Computed values

At the MACE-MPA-0 (machine-learned potential) level, ZrPtGe in F-43m (+2% biaxial strain in the (111) plane) shows an energy relative to the unstrained cell of 13.00 meV/atom and a mean in-plane stress, positive in tension of 5.121 GPa.
According to DFT-PBE, CaPtSn in Pnma has a formation energy of -0.92 eV/atom.
According to DFT-r2SCAN, L12 MnPt3 in Pm-3m has a root-mean-square Fermi velocity of 5.38 10⁵ m/s and an excess of the majority spin's squared plasma frequency over the minority's of 8.5 eV².
According to DFT-PBEsol, HfTiCN in P3m1 has a density of states within about 0.2 eV of the Fermi level of 0.567 states/eV per atom, a mean Fermi velocity of 3.239 10⁵ m/s, a shear modulus (Hill average) of 69.58 GPa, a Young's modulus (Hill average) of 190.0 GPa, an elastic constant C11 of 432.7 GPa and an elastic constant C12 of 145.1 GPa.
According to r²SCAN+rVV10, BaPt2 in P6/mmm has a magnetic moment of 0.00 μB/atom.
At the r²SCAN+rVV10 level, K3OI in Pm-3m shows a volume of 28.9 Å³/atom. Experimentally, it has a volume of 29.49 Å³/atom (diffraction).
According to r²SCAN+U, CrVO3 in R-3 has a calculated least direct gap of 1.25 eV.
According to r²SCAN+D3, BaHCl in P4/nmm has a volume of 22.9 Å³/atom. As measured, BaHCl (P4/nmm) has a volume of 23.32 Å³/atom (diffraction).
According to phonons alone in PBEsol, at 300 K, Zr3N2 in Immm has a mean free path of electrons at 300 K of 6.4 nm.
According to DFT-PBEsol, B1 tantalum carbide (+1.6% biaxial strain in the (001) plane) has a resistivity at 300 K of 18.0 μΩ cm. Experimentally, unstrained TaC (fcc, Fm-3m) has a resistivity of 30 μΩ cm (pyrolytic deposit).
According to spin-polarised G0W0 from r²SCAN, iron phosphate (FePO4) in I-4 (start: r²SCAN) has a margin from the conduction edge up to the lowest empty d level by G0W0 from r2SCAN of 0.00 eV.
At the rSCAN level, beta-cadmium indium selenide in I-4 shows an electron effective mass of 0.15 m_e. When CdIn2Se4 (phase not stated) is measured, the electron mass is 0.15 m_e (approximate, thermoelectric power).
At the DFT-r2SCAN level, Zr3Ir in Pm-3n shows a volume of 19.7 Å³/atom. When Zr3Ir (I-42m) is measured, the volume is 20.59 Å³/atom (diffraction).
According to DFT-HSE06, Li2TiS3 in Immm has a calculated least direct gap of 0.87 eV.
At the DFT-PBE level, LaScSi2O7 in C2 (remark: doubtful) shows a hole mass (harmonic mean over directions) of 2.066 m_e.
According to DFT-PBE, scheelite strontium tungstate has a formation energy of -2.69 eV/atom. Experiment gives SrWO4 (I41/a) a formation enthalpy of -398.3 kcal/mol (298 K).
At the r²SCAN+rVV10 level, Bi2NbO4(AsO4) in I-4 shows a magnetic moment of 0.00 μB/atom.
At the DFT-r2SCAN level, Sc6MgZnN2 in Fm-3m shows a density of 3.65 g/cm³, a cohesive energy of 4.68 eV/atom and a states at Fermi level of 0.53 per eV per atom.
At the DFT-r2SCAN level, Y2Co3 in Cmce shows a magnetic moment of 0.00 μB/atom.
At the DFT-PBE level, WGeSi (1 1 0) in I4mm (4.6 Å film) shows a surface energy of 1.86 J/m2.
According to phonons alone in r²SCAN, at 300 K, MnP-type NiSi in Pnma has a mean free path of electrons at 300 K in r2SCAN of 14.4 nm.
At the PET-OMat-S+D3(BJ) (machine-learned potential) level, a sheet of Sn2S3Se in Pmc21 (1 layer) shows a cleavage energy of 0.33 J/m2.
At the DFT-r2SCAN level, Rb3TlPb4O6 in R3 shows a density of 6.87 g/cm³ and a cohesive energy of 3.60 eV/atom.
At the DFT-PBEsol level, LaZn in Pm-3m shows a volume of 25.1 Å³/atom. Measurements on it find a volume of 26.37 Å³/atom (diffraction).
According to r²SCAN+U, AgNiF4 in P2/m has a magnetic moment of 0.17 μB/atom.
At the DFT-r2SCAN level, CdS2O6 in R-3 shows a density of 3.47 g/cm³, an energy above competing phases of 34 meV/atom and a cohesive energy of 4.02 eV/atom.
At the rev-vdW-DF2 level, Sr2Bi2ICl in P4/nmm shows a density of 6.37 g/cm³, an energy above competing phases of 35 meV/atom and a states at Fermi level of 0.16 per eV per atom.
At the DFT-r2SCAN level, LiRuAl2 in Fm-3m shows a density of 5.01 g/cm³, an energy above competing phases of 63 meV/atom, a cohesive energy of 4.28 eV/atom and a states at Fermi level of 0.36 per eV per atom.
According to DFT-r2SCAN, Al2VO4(PO4) in P21212 has a density of 2.24 g/cm³ and a cohesive energy of 5.99 eV/atom.
According to DFT-r2SCAN, BaHg2 in P6/mmm has a density of 9.25 g/cm³, an energy above competing phases of -49 meV/atom, a cohesive energy of 1.57 eV/atom and a states at Fermi level of 0.84 per eV per atom.
At the r²SCAN+rVV10 level, Rb2SbBrCl4 in C2 shows a density of 3.14 g/cm³, an energy above competing phases of 53 meV/atom and a cohesive energy of 3.00 eV/atom.
According to DFT-r2SCAN, LiAuS2 in P42/mmc has an electronic permittivity of 7.72.